1. triclinic AlIn₃N₂PAs (P1, No. 1): r2SCANh average volume per atom 18.8 Å^3/atom
2. Sr3TaO5 (P63/m): r²SCAN average volume per atom 16.3 Å^3/atom
3. monoclinic As₄Se₃SBr₄ (Cm, No. 8): PET-OMat-S+D3(BJ) (machine-learned potential) average volume per atom 26.1 Å^3/atom
4. rhombohedral Pd₃Sn (R3̄m, No. 166): r²SCAN average volume per atom 16.0 Å^3/atom; vs measured: Pd3Sn (Pm-3m): volume 15.61 Å³/atom (diffraction)
5. tetragonal Cu₂MgO₄ (I4₁/a, No. 88): r²SCAN average volume per atom 9.6 Å^3/atom
6. monoclinic La₂HfZrO₇ (Cm, No. 8), 10 GPa: r²SCAN average volume per atom 12.9 Å^3/atom
7. tetragonal Ga₄AlP₅ (I4̄m2, No. 119), 6 GPa: optB88-vdW average volume per atom 19.4 Å^3/atom
8. tetragonal Hf₅Zr₂Co₂Pd (P4/mbm, No. 127): r²SCAN average volume per atom 19.2 Å^3/atom
9. tetragonal Ba₂In₅Al₃ (P4̄m2, No. 115), 0.5 GPa: r²SCAN average volume per atom 27.2 Å^3/atom
10. grossite calcium dialuminate: r²SCAN average volume per atom 12.4 Å^3/atom; vs measured: volume 12.42 Å³/atom (295 K, diffraction)
11. hexagonal BaAl₂Ga₂O₇ (P6₃/m, No. 176), 4.5 GPa: r²SCAN average volume per atom 11.9 Å^3/atom
12. hexagonal SrAu₃Zn₂ (P6/mmm, No. 191): r²SCAN average volume per atom 20.1 Å^3/atom